Calculated properties

With PBE, we obtain for the scandium indium aluminum oxide Sc₂InAlO₆ (Cm) a calculated E_gap of 2.92 eV.
Calculations on half-Heusler hafnium nickel stannide with PBEsol (remark: without LO-TO splitting) yield a maximum zone-center phonon frequency (no LO-TO splitting) of 230 cm-1.
With r2SCAN+rVV10, we obtain for RuB₂ (ruthenium diboride) (Pnma) a net magnetic moment μ of 0.00 Bohr magnetons per atom.
With revTPSS, we obtain for NaCl-type barium sulphide (external pressure of 6 GPa) a V/N of 29.6 Å³ per atom. Experiment gives BaS (Fm-3m) at ambient pressure a volume of 32.58 Å³/atom (diffraction).
With r2SCAN+U+rVV10, we obtain for the cadmium chromium fluoride CdCrF₅ (Immm) a V/N of 14.0 Å³ per atom.
Calculations on AlB2-type hafnium diboride with revPBE yield a calculated E_gap of 0.00 eV. Experiment gives HfB2 (P6/mmm) a band gap of 0 eV (a metal, no gap).
With HSEsol, we obtain for the indium gallium aluminum phosphide In₃Ga₂Al₃P₈ (Cm) a calculated E_gap of 2.00 eV.
With PET-OMAD-S+D3(BJ) (machine-learned potential), we obtain for a free-standing 2D crystal of rhombohedral bismuth triselenide (3 monolayers) a cleavage energy Ecl of 0.65 J/m2.
With EAM (force field), we obtain for the Ta-W-Mo compound TaW₂Mo (Pmmm) a lowest optical phonon frequency at Γ (imaginary shown as negative) of 119.8 cm-1.
With rSCAN, we obtain for InAl3P4 (R3m) (on the lattice of InAl3As4) a CBM effective mass of 0.35 mₑ.
With PBEsol, we obtain for the tin hafnium oxide SnHfO₄ (Cmmm) a bulk modulus K of 207 GPa.
With r²SCAN, we obtain for Sn₂Ca₆ON (Fm3̄m) a net magnetic moment μ of 0.00 Bohr magnetons per atom.